Calculated properties

Calculations on hcp indium [P63/mmc, No. 194] (started as Cmcm) with r²SCAN yield a mean atomic volume of 26.6 A^3/atom. Experiment gives In (I4/mmm) a volume of 26.14 Å³/atom (diffraction).
With r2SCAN+rVV10, we obtain for ScHBrCl [P63mc, No. 186] a phonon cutoff frequency of 1275 1/cm, a highest LO phonon frequency at Γ of 1271 1/cm, a mean phonon frequency of 420 1/cm, a Debye temperature θ_D from the average phonon frequency of 806 K, a max. phononic bandgap width of 593 1/cm and a zero-point vibrational energy of 78.2 meV per atom.
Calculations on BaTm2O4 [Pnma, No. 62] with r²SCAN yield a Raman shift Δν̃ of the most intense peak of 295 1/cm and an average electronic dielectric constant of 3.99.
Calculations on RbSnGeTe3 [Cmcm, No. 63] with r2SCAN+rVV10 yield an unscreened Drude plasma frequency ħω_p of 1.88 eV, a minimum unscreened plasma energy over polarizations of 0.50 eV, a ħω of the lowest plasmon of 12.42 eV, a solar absorptance at zero transmittance of 65 %, a daylight transmission at 10 nm thickness of 43 % and a hyperbolic window width of 0.27 eV.
Calculations on Mg3Zn3S4Se2 [P4mm, No. 99] with PET-OMat-S (machine-learned potential) yield a lowest zone-center optical phonon frequency (negative if imaginary) of -105.3 1/cm.
Calculations on Ga on Ge's site next to N on Ge's site in diamond-cubic Ge [Fd-3m] with HSE yield a total magnetic moment in charge state 0 of 0 μ_B, a total magnetic moment in charge state -1 of 1 μ_B and a total magnetic moment in charge state -2 of 0 μ_B.
Calculations on Co2PaO4 [Imma, No. 74] with r2SCAN+U yield a shortest Co–O bond length of 2.09 Å and a shortest Pa–O bond length of 2.18 Å.
With r²SCAN, we obtain for Sr4Ca3Zn2 [C2/m, No. 12] a resistivity–mean free path product along the worst axis of 42.1 ×10⁻¹⁶ Ω m² and a spin polarization of the current of -22 %.
Calculations on CsW3Cl9 [P-3, No. 147] with HSE yield a calculated smallest direct band-gap energy E_g,dir of 1.49 eV.
With HSE, we obtain for VFeF6 [R-3, No. 148] a lowest zone-center optical phonon frequency (negative if imaginary) of 84.23 1/cm.
With r²SCAN, we obtain for the TmNiC2(011) surface [Amm2, No. 38] (top layer half a layer of Tm, then C) a WF of 2.25 eV.
Calculations on BaSr2(BO3)2 [C2/m] with r2SCAN shifted to the HSE06 gap yield an index of refraction at 589 nm for light polarized 9° from the c-axis of 1.70, a refractive index n_b at 589 nm of 1.74 and a principal refractive index at 589 nm (axis close to the bc-plane normal) of 1.76.
With r2SCAN+rVV10, we obtain for cubic NaCl (100)/cubic InP (100) an ideal work of separation (W_sep) of 0.282 J/m^2, a shortest distance across the interface of 2.82 Å and an interface dipole potential step ΔV of -0.504 eV.
Calculations on NaSeO4 [P-1, No. 2] with HSE06+BSE yield a lowest direct exciton binding energy of 3.037 eV, an excitation energy of the lowest-lying bright excitonic state of 4.150 eV and an energy at which optical absorption first reaches 10 per micrometre of 4.433 eV.
Calculations on YSc2InN4 [P4/mmm] with GGA-PBEsol yield a VRH shear modulus G of 129.7 GPa, a VRH-averaged elastic modulus E of 316.4 GPa, an elastic stiffness constant C11 of 353.0 GPa, an elastic stiffness constant C12 of 105.5 GPa and an elastic stiffness constant C13 of 107.3 GPa.
Calculations on Hf3Si3N8 [C2] with HSE yield a calculated minimum direct energy gap of 2.964 eV.